DFT results

Within DFT (PBEsol), hafnium titanium boride (HfTiB2) [P4/mmm] is found to have a lowest zone-centre optic mode frequency (negative when imaginary) of 166.5 cm⁻¹, a ρab (phonon-limited, 300 K) of 10.44 micro-ohm cm, a phonon-induced electrical resistivity in the c direction at room temperature of 10.23 micro-ohm cm, a λ of 0.477 and an electron mean free path at room temperature of 6.774 nm.
Within r2SCAN+rVV10, magnesium gallium sulfide (MgGa2S4) [R-3m] is found to have a theoretical density of 3.36 g/cm^3, an E_compound − E_competing phases of 10 meV/atom and a cohesion energy of 3.96 eV/atom.
lithium titanium chloride (LiTiCl3) [F222] was studied in r2SCAN+U+rVV10, where its formation enthalpy equals -1.93 eV/atom.
Within r2SCAN+rVV10, LiAgAs2Te4 [C2/m] is found to have a frequency of the lowest-lying optic mode at the zone centre of 34 cm⁻¹ and a highest phonon frequency at Γ with the non-analytical term correction of 292 cm⁻¹.
TiNbC2 [P4/mmm] was studied in r2SCAN meta-GGA, where its formation enthalpy equals -0.90 eV/atom.
MgO [Fm-3m] was studied in r2SCAN+U, where its net magnetization equals 0.00 μB per atom.
Mg2ZnAs2 [P3m1] was studied in a calculation of effective masses (r2SCAN on HSE06's structure, without spin-orbit coupling), where its energy separation between the VBM and the opposite-spin valence band edge equals 0.00 eV and its average effective mass of the heavier carrier (r2SCAN) equals 0.38 m_e.
Within DFT-LDA, Ga3AlP3Sb [Pmm2] is found to have a hole effective mass (harmonic mean over directions) of 0.173 m_e.
Within r2SCAN, sodium-doped SnS with a dopant concentration of 10^20.1 cm⁻³, grown at 400 °C and anion share 0.9 (remark: in holes, at the solubility limit) is found to have a log10 of the doping limit in cm⁻³ of 20.33.
Within r2SCAN meta-GGA, CaC2-type BaO2 ([110], [001] shear strain component = +3%) (remark: doubtful) is found to have a shortest center-to-vertex distance in the Ba coordination polyhedron of 2.684 Å.
Sc(HF2)F2 [R3] was studied in r2SCAN meta-GGA, where its formation enthalpy equals -3.36 eV/atom.
yttrium scandium indium nitride (YScInN3) [P3m1] was studied in mBJ, where its computed energy gap equals 2.07 eV.
Within PET-MAD-S 1.6 (machine-learned potential), SiRuGe [P4/nmm] is found to have a formation enthalpy of -0.26 eV/atom.
AuCu3-type ScIn3 [Pm-3m] was studied in DFT (PBEsol), where its bulk elastic modulus equals 66 GPa.
double perovskite Sr2YSbO6 was studied in HSE06 hybrid DFT, where its computed lowest direct bandgap equals 5.85 eV.
Within r2SCAN meta-GGA, intermetallic Sc2Zr2Pt3Cu [Pn-3m] is found to have a theoretical density of 10.64 g/cm^3, an E_compound − E_competing phases of 93 meV/atom, a cohesion energy of 5.98 eV/atom and a DOS at EF of 0.75 per eV per atom.
Within r2SCAN+rVV10, NbOF3 [Imm2] is found to have a computed energy gap of 4.03 eV.
Within r2SCAN meta-GGA, CaGaN [P4/nmm] is found to have a V/N of 15.9 Å^3/atom. Experiment gives CaGaN (P4/nmm) a volume of 16.05 Å³/atom (diffraction).
intermetallic ThPb [P213] was studied in DFT (PBE), where its net magnetization equals 0.00 μB per atom.
farringtonite (Mg3(PO4)2) was studied in r2SCAN meta-GGA, where its computed energy gap equals 5.95 eV.
tetragonal perovskite NaTaO3 was studied in DFT (PBEsol), where its average high-frequency dielectric constant equals 5.326.
intermetallic CsAu [Pm-3m] ([001] axis strained uniaxially by -2.4%) was studied in DFT (PBE) (remark: doubtful), where its electron effective mass equals 0.23 m_e.
Within r2SCAN meta-GGA, K2SrMgI4Br2 [Cmc21] is found to have a theoretical density of 3.42 g/cm^3, an E_compound − E_competing phases of 32 meV/atom and a cohesion energy of 3.05 eV/atom.
A neutral Ga monovacancy in zinc-blende GaP [F-43m] (cell size N_atoms = 32) was studied in DFT-LDA (remark: doubtful: the moment doesn't fit the electron count, so bands are partly filled on this k-mesh), where its net spin magnetic moment per cell equals 1.888 Bohr magnetons and its largest on-site spin moment equals 0.141 Bohr magnetons.